Crystal; Symmetry; System; Functional; Remark; Highest phonon wavenumber at q = 0 (without LO–TO splitting) [1/cm]; experimental value
Al3GaP2As2; Amm2; +1.6% uniaxial strain along [100]; PBEsol; without LO-TO splitting; 417; -
As2SSe2; R-3m; -; LDA; without LO-TO splitting; 270; -
Ca2IrAgC; P4/mmm; -; SOGGA; without LO-TO splitting; 851; -
CoRh2Pd; I-4m2; -; PBEsol; without LO-TO splitting; 239; -
TiMnMo; Imma; -; PET-OMat-S (machine-learned potential); without LO-TO splitting; 363; -
C10H12O8; P-1; at 1.5 GPa; rVV10; without LO-TO splitting; 3142; -
Ti3Ir2NiAl3; P-62m; +4.5% biaxial strain in the (0001) plane; r2SCAN; without LO-TO splitting; 329; -
NaNbN2; R-3m; -; r2SCAN; "has imaginary modes; without LO-TO splitting"; 661; -
CdHgZn2Te4; P-42m; -; PET-OMAD-S (machine-learned potential); without LO-TO splitting; 173; -
In3Al2P4Sb; Imm2; -; HSE06; without LO-TO splitting; 416; -
RbHS (rubidium hydrosulfide); P21/m; -; PBEsol; without LO-TO splitting; 2563; -
Cd3Zn2Se3STe; Cm; +2% uniaxial deformation along [010]; r2SCAN; without LO-TO splitting; 298; -
BiTeI (bismuth telluroiodide); P3m1; -; revPBE+D3; without LO-TO splitting; 154; highest zone-centre phonon = 150 cm⁻¹ (trigonal layered ambient-pressure phase, single crystal, polarised Raman spectroscopy)
calcite lutetium borate; -; -; r2SCAN; without LO-TO splitting; 1248; -
AuGaS2; Cc; -; r2SCAN; without LO-TO splitting; 400; -
ScSbO4; C2/m; -; SevenNet-l3i5 (machine-learned potential); without LO-TO splitting; 839; -
cubic barium disilicide; -; -0.75% biaxial strain parallel to (001); r2SCAN; without LO-TO splitting; 359; BaSi2 (orthorhombic, Pnma): highest zone-centre phonon = 486 cm⁻¹ (film, Raman microscopy)
Ca2AgAu4Sb3; P-4m2; -; PET-MAD-S 1.6 (machine-learned potential); without LO-TO splitting; 196; -
Ca2In2S5; P-3m1; -; r²SCAN+rVV10; without LO-TO splitting; 421; -
Cd7STe6; R-3m; -; PET-OMAD-S (machine-learned potential); without LO-TO splitting; 167; -
AuPd; P-6m2; -; PET-OMAD-S (machine-learned potential); without LO-TO splitting; 199; -
BeHg2ZnTe4; R3m; -; PBEsol; without LO-TO splitting; 458; -
YZn3Co2; Cmmm; -; PBEsol; without LO-TO splitting; 294; -
ordered CdSe0.6Te0.4; Imm2; -1.6% biaxial strain parallel to (010); r2SCAN; without LO-TO splitting; 191; -